Computed values

According to GW (G0W0 from r2SCAN), sodium metaaluminate (space group Pna21) has a calculated least direct gap of 7.44 eV, a quasiparticle weight at valence top of 0.80 and a quasiparticle weight at conduction bottom of 0.87.
According to r²SCAN, CaFe2PN (space group Cmcm) (at 600 K) (remark: metallic, and in good metals electrons carry most of the heat; the lattice part leaves out scattering by electrons, so may be too high) has a lattice thermal conductivity of 7.5 W/(m K), an isotopically pure lattice thermal conductivity of 7.5 W/(m K), a lattice thermal conductivity in 100 nm grains of 5.4 W/(m K), a lattice thermal diffusivity of 2.5 mm²/s, an isochoric heat capacity of 2.97 MJ/(m³ K) and a heat capacity weighted anharmonic linewidth percent of frequency of 1.9.
According to GW (G0W0 from r2SCAN), Zn3P2S8 (space group P-4n2) has a calculated least direct gap of 4.12 eV, a quasiparticle weight at valence top of 0.77, a quasiparticle weight at conduction bottom of 0.80, a calculated band gap with spin-orbit coupling of 4.12 eV and a calculated least direct gap with spin-orbit coupling of 4.12 eV. Experiment gives Zn3P2S8 (P-4n2) a band gap of 3.12 eV (optical).
According to GGA-PBEsol, YHfIrZn (space group F-43m) has a lowest optical phonon at the zone centre (negative if imaginary) of 59.18 cm⁻¹.